Simulation summary

silver copper sulfide in No. 63 / WC (remark: doubtful: it relaxed to a cell whose proportions differ from the given one's by over 8%) / formation energy per atom: -0.1 eV per atom
ordered Sc0.75In0.25N in No. 47 / PBEsol / formation energy per atom: -1.5 eV per atom
InVF6 in No. 163 / r2SCAN+U / formation energy per atom: -3.0 eV per atom
Ca3Pt4Cd8 in No. 225 / r2SCAN / formation energy per atom: -0.6 eV per atom
NaPuSn2Te4 in P2/m / r2SCAN+rVV10 / formation energy per atom: -0.8 eV per atom
GeV2O7 in No. 15 / r2SCAN / formation energy per atom: -2.2 eV per atom
BaZnGa in No. 2 / r2SCAN / formation energy per atom: -0.4 eV per atom
Li3Tb2TmSe6 in C2/m / r2SCAN / formation energy per atom: -2.0 eV per atom
Mo3MnIr4 in Cmmm / PET-OMat-S (machine-learned potential) / formation energy per atom: -0.3 eV per atom
YZnSi in No. 109 / LDA / formation energy per atom: -0.7 eV per atom
CePaN2Te in No. 107 / r2SCAN / formation energy per atom: -1.9 eV per atom
K2HOCl in P21/m / r2SCAN+D4 / formation energy per atom: -1.8 eV per atom
CoAl4 in No. 65 / r2SCAN / formation energy per atom: -0.2 eV per atom; vs expt.: CoAl4 (phase not stated): formation enthalpy = -38.5 kcal/mol (298 K)
tetragonal potassium hexachlororhenate in No. 128 / r2SCAN+rVV10 / formation energy per atom: -1.6 eV per atom; vs expt.: K2ReCl6 (Fm-3m): formation enthalpy = -1333 kJ/mol (solution thermochemistry)
rutile zinc fluoride in No. 136 / MS2 / formation energy per atom: -2.2 eV per atom; vs expt.: formation enthalpy = -764.4 kJ/mol (298 K, fluorine bomb calorimetry)
ScCoSi3 in Cmmm / r2SCAN / formation energy per atom: -0.6 eV per atom